First-principles data

When DyZn$_{12}$ [I4/mmm, #139] is calculated with r²SCAN, the ρ(300 K) is 10.0 μΩ cm.

We ran r²SCAN on fluorite-type lanthanum dihydride [Fm$\bar{3}$m, #225] and found that its ρ(300 K) is 21.6 μΩ cm. Experimentally, it has a resistivity of 30 μΩ cm (295 K).